Task: estimate the r2SCAN+rVV10 shifted to the HSE06 gap result for C12H8Br2O4S2 (C2/c).
Answer: refractive index at 589 nm (nearly perpendicular to the ab plane) 1.97, refractive index at 589 nm (along b) 2.06 and refractive index at 589 nm (at 9° from a) 2.15

Task: estimate the r2SCAN+rVV10 shifted to the HSE06 gap result for C7H16N6O3 (P-1).
Answer: refractive index at 589 nm (at 28° from a) 1.51, refractive index at 589 nm (at 56° from c) 1.80 and refractive index at 589 nm (at 28° from b) 1.96

Task: estimate the r2SCAN shifted to the HSE06 gap result for Ag2ZrSe2O6F2 (Cmce).
Answer: refractive index at 589 nm (along a) 1.98, refractive index at 589 nm (along b) 1.98 and refractive index at 589 nm (along c) 1.92

Task: estimate the r2SCAN shifted to the HSE06 gap result for SrMo2O12As2 (P2_1/c).
Answer: refractive index at 589 nm (at 3° from a) 1.94, refractive index at 589 nm (along b) 1.97 and refractive index at 589 nm (nearly perpendicular to the ab plane) 2.07

Task: estimate the r2SCAN+rVV10 shifted to the HSE06 gap result for C5H9N3 (P2_1/c).
Answer: refractive index at 589 nm (at 7° from c) 1.62, refractive index at 589 nm (along b) 1.76 and refractive index at 589 nm (nearly perpendicular to the bc plane) 1.79

Task: estimate the r2SCAN+rVV10 shifted to the HSE06 gap result for MgSb2Se4 (Cmc2_1).
Answer: refractive index at 589 nm (along a) 4.44, refractive index at 589 nm (along b) 3.91 and refractive index at 589 nm (along c) 3.71

Q: What does r2SCAN shifted to the HSE06 gap give for RbLiRe2O8 (C2/m)?
A: The refractive index at 589 nm (along b) is 1.82, the refractive index at 589 nm (at 4° from c) is 1.84 and the refractive index at 589 nm (nearly perpendicular to the bc plane) is 1.85.

Task: estimate the r2SCAN+U shifted to the HSE06 gap result for perovskite CoHoO3.
Answer: refractive index at 589 nm (along a) 2.50, refractive index at 589 nm (along b) 2.44 and refractive index at 589 nm (along c) 2.44

Task: estimate the r2SCAN+rVV10 shifted to the HSE06 gap result for PuRbCl6 (P-31c).
Answer: refractive index at 589 nm (across c) 1.97 and refractive index at 589 nm (along c) 1.95

Q: What does r2SCAN shifted to the HSE06 gap give for RuK2RbO4 (I-4)?
A: The refractive index at 589 nm (across c) is 2.07 and the refractive index at 589 nm (along c) is 1.76.

Q: What does r2SCAN+rVV10 shifted to the HSE06 gap give for GdRbTeS (R3m)?
A: The refractive index at 589 nm (across c) is 2.75 and the refractive index at 589 nm (along c) is 2.46.

Task: estimate the r2SCAN shifted to the HSE06 gap result for SrAt2·2H2O (C2/c).
Answer: refractive index at 589 nm (at 34° from a) 2.10, refractive index at 589 nm (at 13° from c) 2.11 and refractive index at 589 nm (along b) 2.13

Task: estimate the r2SCAN shifted to the HSE06 gap result for CdO (I4/mcm).
Answer: refractive index at 589 nm (across c) 2.33 and refractive index at 589 nm (along c) 2.28
When CdO (Fm-3m) is measured, the refractive index is 2.49 (at 670.8 nm, 298 K) and the refractive index is 2.49 (at 671 nm, lithium light).

Task: estimate the r2SCAN+U shifted to the HSE06 gap result for Fe2(O2)F5 (Imma).
Answer: refractive index at 589 nm (along a) 1.62, refractive index at 589 nm (along b) 1.71 and refractive index at 589 nm (along c) 0.17

Q: What does r2SCAN+U+rVV10 shifted to the HSE06 gap give for MnNaGe2Cl8 (P-1)?
A: The refractive index at 589 nm (at 32° from b) is 1.26, the refractive index at 589 nm (at 37° from a) is 1.78 and the refractive index at 589 nm (at 18° from c) is 1.96.

Q: What does r2SCAN+rVV10 shifted to the HSE06 gap give for C7H13O8N (P1)?
A: The refractive index at 589 nm (at 42° from c) is 1.55, the refractive index at 589 nm (at 24° from b) is 1.58 and the refractive index at 589 nm (at 48° from c) is 1.60.